{"compound": "NaGaTe2", "space_group": "I4/mcm, tetragonal", "method": "r2SCAN+rVV10", "Ga quadrupolar coupling constant C_Q (absolute value) [MHz]": 3.50, "max. NQR freq. (Ga) [MHz]": 1.75, "principal EFG component V_zz at the Te site [×10²¹ V/m²]": -35.1, "tellurium electric field gradient (EFG) asymmetry parameter": 0.49}
{"compound": "MgRh3", "space_group": "I4/mmm, tetragonal", "method": "r2SCAN", "imaginary part of the interband dielectric function at 0.5 eV": 111, "imaginary part of the interband dielectric function at 0.75 eV": 77, "imaginary part of the interband dielectric function at 1 eV": 62, "imaginary part of the interband dielectric function at 1.25 eV": 50, "imaginary part of the interband dielectric function at 1.5 eV": 48, "imaginary part of the interband dielectric function at 2 eV": 31}
{"compound": "GaSi5", "space_group": "P-6m2, hexagonal", "method": "SevenNet-l3i5 (machine-learned potential)", "remark": "without LO-TO splitting", "highest Γ-point phonon frequency [cm^-1]": 344}
{"compound": "Ca3AuIn2", "space_group": "P4/mmm, tetragonal", "method": "r2SCAN", "nearest-neighbour Ca–Au distance [Å]": 3.15, "nearest-neighbour Ca–In distance [Å]": 3.30}
{"compound": "Hg4SSe2Te", "space_group": "P3m1, trigonal", "method": "Stillinger-Weber (force field)", "lowest q = 0 optical phonon frequency ν_opt (minus sign if imaginary) [cm^-1]": 29.35}
{"compound": "corundum-type Ga2O3", "system": "Cl dopant on an O site", "method": "r2SCAN with HSE06 band edges", "remark": "further charges may be stable", "ε(0/+) − E_v [eV]": 4.60, "E_c − ε(0/+) [eV]": 0.02}
{"compound": "delafossite LaCuO2", "space_group": "R-3m, rhombohedral", "expt.": "volume 18.10 Å³/atom (diffraction)", "method": "r2SCAN+D4", "volume [Å³ per atom]": 18.0}
{"compound": "ZrFeAl5", "space_group": "P4/mmm, tetragonal", "method": "r2SCAN", "remark": "metallic, and in good metals electrons carry most of the heat", "Pugh's ductility index (B/G)": 1.32, "longitudinal sound velocity [km/s]": 7.28, "sound velocity v_T (shear mode) [km/s]": 4.47, "average acoustic velocity [km/s]": 4.93, "Debye temperature (Θ_D) [K]": 580, "minimum lattice contribution to the thermal conductivity [W/m-K]": 1.4}